Debye temperature, by material and method

type-II clathrate Na3Si17: calculated: r2SCAN 573 K; MS2 588 K; rVV10 542 K; vdW-DF3-opt2 541 K; revPBE+D3 547 K | experiment: 575 K (type-II clathrate, calorimetric, heat capacity)
rhombohedral GeTe: calculated: PW91 217.1 K; PET-MAD-S 1.6 (machine-learned potential) 218.6 K; r2SCAN 216.8 K; PBE 218.2 K; rVV10 207.4 K | experiment: 166 K (calorimetric, from liquid-helium-range heat capacity); 215.3 K (rhombohedral, ceramic, 300 K, from elastic constants, derived from ultrasonic sound velocities)
rock-salt EuTe (Fm-3m): calculated: PBE 184 K; PBE0 189 K; LDA 198 K; r2SCAN+rVV10 195 K; r2SCAN 192 K | experiment: 140 K (calorimetric, specific heat); 189 K (single crystal, from elastic constants, from ultrasonic elastic constants at 77.6 K)
Sr2Cr3As2O2 (I4/mmm): calculated: r2SCAN 403 K | experiment: 320.3 K (tetragonal Sr2Mn3As2O2-type, ceramic, calorimetric, relaxation calorimetry)
spinel Co3O4: calculated: PET-OMat-S (machine-learned potential) 562.4 K; r2SCAN+U 604 K; PBEsol 579.5 K | experiment: 525 K (298 K, diffraction, neutron temperature factor)
Se (P3121): calculated: PBE+D4 225.4 K; PBE+D3 199.1 K; PBEsol 216.6 K; LDA 245.4 K; AM05 170 K | experiment: 150 K (hexagonal, low-temperature value); 152.5 K (trigonal, single crystal, calorimetric)
BaCeO3 (Pnma): calculated: r2SCAN 367 K | experiment: 365 K (polycrystal, calorimetric, adiabatic calorimetry)
ThPt2B2C (I4/mmm): calculated: r2SCAN 382 K | experiment: 330 K (calorimetric, low-temperature normal-state specific heat)
SrFe2As2 (I4/mmm): calculated: r2SCAN 290 K | experiment: 245 K (in the distorted spin-density-wave phase, from the low-temperature heat capacity, on a single crystal)
Mg5Ga2 (Ibam): calculated: r2SCAN 367 K | experiment: 200 K (orthorhombic, polycrystal, resistivity)
Pt3In2 (P63/mmc): calculated: r2SCAN 264 K | experiment: 254 K (hexagonal Pt3Tl2 type, ceramic, calorimetric, low-temperature heat capacity)